Simulation summary

Task: estimate the r2SCAN result for monoclinic Au1 Rb4 Sb1 (space group C2/c).
Answer: mean atomic volume 44.5 Å³ per atom

Task: estimate the TM result for monoclinic Ba1 Hf1 P2 (space group C2/m).
Answer: mean atomic volume 23.9 Å³ per atom

Task: estimate the r2SCAN result for rhombohedral Cu1 Ni2 Pt1 Sc4 (space group R-3m).
Answer: mean atomic volume 16.5 Å³ per atom

Q: What does vdW-DF-cx give for rhombohedral Pt3 Se4 (space group R-3m)?
A: The mean atomic volume is 19.6 Å³ per atom.

Task: estimate the HISS result for rhombohedral Ga1 O3 Y1 (space group R-3c).
Answer: mean atomic volume 10.8 Å³ per atom

Q: What does mBEEF give for cubic Ba1 Pd1 Y3 (space group Pm-3m)?
A: The mean atomic volume is 35.7 Å³ per atom.

Task: estimate the r2SCAN+rVV10 result for CaRe2O8 (space group P-3m1).
Answer: mean atomic volume 15.4 Å³ per atom

Task: estimate the BEEF-vdW result for tetragonal Au2 Cr1 Pd1 (space group P4/mmm).
Answer: mean atomic volume 17.1 Å³ per atom

Task: estimate the r2SCAN result for triclinic Ba1 Fe2 Ge1 Se6 (space group P1).
Answer: mean atomic volume 26.5 Å³ per atom

Q: What does PBEsol+D3 give for 3R-indium monoselenide?
A: The mean atomic volume is 28.8 Å³ per atom.

Task: estimate the PBEsol result for monoclinic Ag8 Hf1 Zr1 (space group C2/m).
Answer: mean atomic volume 17.4 Å³ per atom

Q: What does r2SCAN+rVV10 give for trigonal Se3 Sr2 Y1 (space group P-3m1)?
A: The mean atomic volume is 27.6 Å³ per atom.

Task: estimate the r2SCAN result for Ta2VFe3 (space group R-3m) (+4.5% biaxial strain in the (0001) plane) (remark: doubtful).
Answer: mean atomic volume 14.6 Å³ per atom

Task: estimate the PET-MAD-S 1.6 (machine-learned potential) result for AuPd4Sb (space group R-3m).
Answer: mean atomic volume 19.1 Å³ per atom

Q: What does BLYP give for rhombohedral Al1 B2 Ga1 N4 (space group R3m) (under biaxial strain of +2% in the (0001) plane)?
A: The mean atomic volume is 9.1 Å³ per atom.

Task: estimate the r2SCAN+U result for Ac2MoSbO8 (space group P-1).
Answer: mean atomic volume 16.1 Å³ per atom

Q: What does r2SCAN+U give for CuIrAsO6 (space group C2/c)?
A: The mean atomic volume is 10.5 Å³ per atom.

Task: estimate the r2SCAN result for rhombohedral Au3 Mg1 Zn3 (space group R-3).
Answer: mean atomic volume 17.2 Å³ per atom

Q: What does r2SCAN give for cubic Ga2 In6 O8 Pd1 (space group Fm-3m)?
A: The mean atomic volume is 14.8 Å³ per atom.

Q: What does r2SCAN+rVV10 give for rhombohedral Ag3 Br6 Lu1 (space group R-3)?
A: The mean atomic volume is 27.4 Å³ per atom.

Q: What does LAK give for orthorhombic Cs1 Ge1 Se4 Sm1 (space group P212121)?
A: The mean atomic volume is 33.1 Å³ per atom.
Experimentally, it has a volume of 31.04 Å³/atom (298 K, diffraction).

Task: estimate the r2SCAN+rVV10 result for tetragonal Cd1 Cs2 Sn1 (space group P42/m).
Answer: mean atomic volume 46.4 Å³ per atom

Q: What does r2SCAN+rVV10 give for rhombohedral B6 Ba2 Mg1 O12 (space group R-3)?
A: The mean atomic volume is 11.2 Å³ per atom.
In experiments on it, the volume is 11.57 Å³/atom (293 K, diffraction).

Task: estimate the r2SCAN result for Nb2CoIrPd8 (space group P-4m2).
Answer: mean atomic volume 15.7 Å³ per atom

Task: estimate the r2SCAN+rVV10 result for AlOCl (space group Pca21).
Answer: mean atomic volume 18.4 Å³ per atom
In experiments on AlOCl (Pmmn), the volume is 16.71 Å³/atom (diffraction).

Task: estimate the r2SCAN result for monoclinic La1 O11 Ta3 Zr1 (space group C2).
Answer: mean atomic volume 13.4 Å³ per atom

Q: What does r2SCAN+rVV10 give for monoclinic Ir2 O7 W1 (space group Pc)?
A: The mean atomic volume is 11.0 Å³ per atom.

Q: What does r2SCAN+rVV10 give for tetragonal Bi3 La7 N2 (space group I4/mmm)?
A: The mean atomic volume is 28.6 Å³ per atom.

Q: What does PBEsol give for monoclinic Mg1 Sn2 (space group C2/m)?
A: The mean atomic volume is 24.7 Å³ per atom.

Q: What does r2SCAN give for orthorhombic Hf1 Sb1 (space group Cmcm)?
A: The mean atomic volume is 22.9 Å³ per atom.

Q: What does r2SCAN give for Sr4AuGa (space group P4/mmm)?
A: The mean atomic volume is 36.9 Å³ per atom.

Task: estimate the r2SCAN+rVV10 result for trigonal Ra2 S3 Sr1 (space group P-3m1).
Answer: mean atomic volume 32.7 Å³ per atom